{"compound": "Mg5Cd", "space_group": "P-62m", "method": "PET-OMAD-S (machine-learned potential)", "E_f [eV atom⁻¹]": -0.05}
{"compound": "Tl2Hg3SeS3", "space_group": "Cc, monoclinic", "method": "DFT-r2SCAN", "optical permittivity ε_opt": 8.78}
{"compound": "body-centered cubic elemental barium", "method": "DFT (LDA)", "bulk modulus [GPa]": 10, "observed": "bulk modulus 9.81 GPa"}
{"compound": "FePdF5", "space_group": "P2_1/c, monoclinic", "method": "DFT-r2SCAN", "E_f [eV atom⁻¹]": -2.07}
{"compound": "CsVO(OH)2", "space_group": "Cmcm, orthorhombic", "method": "r2SCAN+U+rVV10", "magnetic moment per atom [μB per atom]": 0.00}
{"compound": "MgZnO2", "space_group": "Ama2, orthorhombic", "method": "HSE06@PBE", "theoretical VBM–CBM gap [eV]": 3.55, "observed": "Mg0.5Zn0.5O (alloy): band gap 4.5 eV (film)"}
{"compound": "CsCdScTe3", "space_group": "Cmcm", "method": "r2SCAN+rVV10", "magnetic moment per atom [μB per atom]": 0.00}
{"compound": "BaCa2Br6", "space_group": "Pnma, orthorhombic", "method": "DFT-HSE06", "theoretical smallest direct gap [eV]": 5.94}
{"compound": "zinc-blende ZnS", "space_group": "F-43m, cubic", "system": "-1% biaxial strain parallel to (001)", "method": "DFT-HSE06", "theoretical VBM–CBM gap [eV]": 3.50, "observed": "unstrained ZnS (zinc blende, F-43m): band gap 3.68 eV (direct, bulk)"}
{"compound": "rhombohedral germanium(II) selenide", "space_group": "R3m, rhombohedral", "method": "DFT-PBEsol", "minimum optical phonon frequency ω_min at the Γ point (imaginary modes negative) [1/cm]": 75.01, "average lattice thermal conductivity at room temperature [W/mK]": 3.967, "lattice thermal conductivity perpendicular to the c axis at room temperature [W/mK]": 4.247, "lattice thermal conductivity parallel to c (300 K) [W/mK]": 3.407, "average lattice thermal conductivity of the isotopically pure crystal at room temperature [W/mK]": 4.092, "observed": "GeSe (Pnma): thermal conductivity 2.2 W/(m K) (polycrystal, 300 K), thermal conductivity 2.5 W/(m K) (300 K)"}
{"compound": "RhPt3Al3Ge", "space_group": "R3", "method": "DFT-PBE", "volume [Å³/atom]": 14.8}
{"compound": "CsSbF6", "space_group": "R-3", "method": "DFT-HSE06", "theoretical smallest direct gap [eV]": 7.88, "calculated density [g cm⁻³]": 3.85}
{"compound": "Li2SnSiS4", "space_group": "I-42m", "method": "r2SCAN+rVV10, averaged at 300 K", "avg. mh* [m0]": 0.55}
{"compound": "Ag3O2", "space_group": "Immm, orthorhombic", "system": "wavelength: 633, thickness: 10", "method": "DFT-PBEsol", "smallest principal plasma frequency ħω_p [eV]": 2.59, "transparency bandwidth above the lowest plasmon energy [eV]": 0.00, "633 nm reflectivity [%]": 32, "plasmonic quality factor −ε1/ε2 at 633 nm": 0.00, "color coordinate L*": 64, "color coordinate a*": 4}
{"compound": "SrIr2P2", "space_group": "P3221", "method": "DFT-r2SCAN", "calculated density [g cm⁻³]": 9.55, "energy above the convex hull of competing phases [meV atom⁻¹]": -101, "atomization energy per atom [eV atom⁻¹]": 5.59}
{"compound": "Rb2HgTe", "space_group": "Fm-3m, cubic", "method": "r2SCAN+rVV10", "bulk modulus [GPa]": 17}